Computed values

Compound & Symmetry & System & Theory & Result & expt. \\
\hline
Bi$_2$SnIn & Fm-3m & - & r2SCAN+rVV10 & lightness in the CIE L*a*b* color space 89; CIELAB a* 6; CIELAB b* -4; CIELAB chroma 7 & - \\
Nd2ThS5 & Pnma & - & r2SCAN & mean Bader basin volume V$_{Bader}$ of Nd 18.9 Å³; mean Bader basin volume V$_{Bader}$ of Th 19.8 Å³; mean Bader basin volume V$_{Bader}$ of S 26.3 Å³ & - \\
euclase (BeAlSiO$_5$H) & - & - & optB88-vdW & a-axis length 4.660 Å; b 14.401 Å; c-axis length 4.810 Å; angle β between lattice vectors a and c 100.24 deg & c = 4.633 Å (euclase, monoclinic, single crystal, 300 K, P21/a setting, single-crystal XRD, on the paper's own axes) \\
InNbZrC & P-3m1 & - & MACE-MPA-0 (machine-learned potential) & B$_0$ 146 GPa & - \\
Al$_2$SrSe$_4$ & Cccm & at 600 K & r2SCAN+rVV10 & median mean free path of heat-carrying phonons 9.3 nm; median group velocity v$_g$ of the heat carriers 2.0 km s⁻¹; median lifetime of heat-carrying phonons 4.5 ps & - \\
BiAgP$_2$Se$_6$ & R-3 & - & optB86b-vdW & E$_f$ -0.16 eV/atom & - \\
SnMnO$_4$ & Cmmm & at 300 K & r2SCAN+U & lattice thermal conductivity along the a axis within a single 100 nm grain 20 W m⁻¹ K⁻¹; grain-interior phonon thermal conductivity parallel to b at 100 nm grain size 14 W m⁻¹ K⁻¹; single-grain lattice thermal conductivity κ$_l$ (c axis, 100 nm grain) 31 W m⁻¹ K⁻¹ & - \\
NaCoZr2F11 & C2/m & - & r2SCAN+U & shortest Zr–F bond length 1.95 Å; shortest Co–F bond length 2.03 Å; shortest Na–F bond length 2.20 Å & - \\
delafossite CuYO$_2$ & R-3m & - & LDA & average volume per atom 14.7 Å3/atom & - \\
V3GeCN & P-3m1 & - & r2SCAN & largest spin magnetic moment in an atom-centered sphere 1.23 μ_B & - \\
Mg2MnNi2 & Immm & - & r2SCAN & magnetization 0.64 T; spin polarization at the Fermi level -2 % & - \\
BiSe$_2$ & C2/m & at 300 K & r2SCAN+rVV10 & v$_{median}$ of heat carriers along the axis of smallest κ 0.85 km s⁻¹; median heat-carrier lifetime in the least thermally conductive direction 23 ps & - \\